{"compound": "PdZrSe2S2", "space_group": "R-3m, rhombohedral", "method": "r2SCAN+rVV10", "volume [Å³/atom]": 22.8}
{"compound": "IrCu", "space_group": "P4/mmm, tetragonal", "method": "PBEsol", "volume [Å³/atom]": 12.9}
{"compound": "Ba3Sr2Ge3", "space_group": "Cmcm, orthorhombic", "method": "r2SCAN", "volume [Å³/atom]": 37.1}
{"compound": "antiperovskite Nd3InN", "space_group": "Pm-3m, cubic", "method": "r2SCAN+rVV10", "volume [Å³/atom]": 25.2, "experimental value": "volume 24.70 Å³/atom (diffraction)"}
{"compound": "hexagonal MnCoGe", "method": "PBE", "volume [Å³/atom]": 12.4}
{"compound": "Ta2PtAl5", "space_group": "P4/mmm, tetragonal", "method": "r2SCAN+D3(BJ)", "volume [Å³/atom]": 15.6}
{"compound": "cuprite Cu2O", "system": "(001) in-plane biaxial strain of -0.5%", "method": "PET-OMAD-S+D3(BJ) (machine-learned potential)", "volume [Å³/atom]": 12.2, "experimental value": "unstrained Cu2O (Pn-3m): volume 12.96 Å³/atom (diffraction)"}
{"compound": "B-type Lu2O3", "method": "r2SCAN+rVV10", "volume [Å³/atom]": 12.7, "experimental value": "Lu2O3 (I213): volume 13.94 Å³/atom (diffraction)"}